Simulation summary

Formula	Space group	System	Functional	Remark	Result	experiment
Sr2CrRuO6	Cmc21	-	r2SCAN+U	-	lead of parallel spins over the best other order -270 meV per magnetic atom	-
TiCoCu2	P4mm	-	PET-OMat-S (machine-learned potential)	-	lowest optical phonon at the zone centre (negative if imaginary) 151.9 cm⁻¹	-
tetragonal K3 O4 V1	I-42m	-	r²SCAN	-	density 2.40 g/cm³; cohesive energy 4.62 eV/atom	-
cubic perovskite KMnF3	Pm-3m	-	GGA-PBE	-	largest atomic moment 4.13 μB; magnetisation 0.00 T; lead of parallel spins over the best other order -73 meV per magnetic atom	ordered moment = 5 μB (perovskite, for Mn)
orthorhombic Li3 S4 Sb1	Pmn21	-	G0W0 from r2SCAN	-	least direct gap by G0W0 from r2SCAN 4.26 eV; excess of the least direct gap over the band gap by G0W0 from r2SCAN 0.03 eV	-
TaNbC2	P-6m2	-	GGA-PBEsol	-	density of states within about 0.2 eV of the Fermi level 0.454 states/eV per atom; mean Fermi velocity 5.968 10⁵ m/s; Drude plasma energy (mean over directions) 6.376 eV; Drude plasma energy (in the basal plane) 5.593 eV; Drude plasma energy (along c) 7.705 eV; resistivity times mean free path, ρλ (mean over directions) 8.466 10⁻¹⁶ Ω m²	-
orthorhombic O4 Ru1 Ta1	Cmmm	(100) slab, 12.8 Å film	GGA-PBE	-	work function 4.67 eV	-
scheelite-type KReO4	-	temperature: 300	r²SCAN	-	lattice thermal conductivity in its best direction at 300 K by the Boltzmann equation in r2SCAN 0.99 W/(m K); mean lattice thermal conductivity with one isotope of each element at 300 K by the Boltzmann equation in r2SCAN 0.96 W/(m K); share of the heat-carrying phonons' scattering that is by four-phonon collisions at 300 K by the Boltzmann equation in r2SCAN 19 %; free path beyond which half of the heat is carried at 300 K by the Boltzmann equation in r2SCAN 11.5 nm	-
trigonal Br2 I1 Rb2 Tl1	P-3m1	-	DD-RSH-CAM with spin-orbit coupling	-	calculated band gap 4.51 eV	-
D022 VAl3	-	-	PW91	doubtful	density of states within about 0.2 eV of the Fermi level 0.196 states/eV per atom	-
TiAl3-type TaNi3	-	-	PET-OMat-S (machine-learned potential)	-	volume 12.3 Å³/atom	volume = 12.26 Å³/atom (diffraction)
monoclinic FeGe	-	-	GGA-PBE	-	volume 13.8 Å³/atom	FeGe (P213): volume = 12.89 Å³/atom (diffraction)
orthorhombic Nb2 O7 Sr2	Imma	-	r²SCAN	-	density 5.17 g/cm³; energy above competing phases 38 meV/atom; cohesive energy 6.47 eV/atom	Nb2 O7 Sr2 (Cmc21): density = 5.206 g/cm³ (from XRD lattice parameters)
hexagonal Au1 C2 Li1	P-6m2	-	r²SCAN	-	density 5.86 g/cm³; energy above competing phases 449 meV/atom; cohesive energy 4.87 eV/atom	-
Li2AuTl	F-43m	-	r²SCAN	-	calculated band gap 0.00 eV	-
Cs2PbNiBr6	P-6m2	-	r²SCAN	-	magnetic moment 0.00 μB/atom	-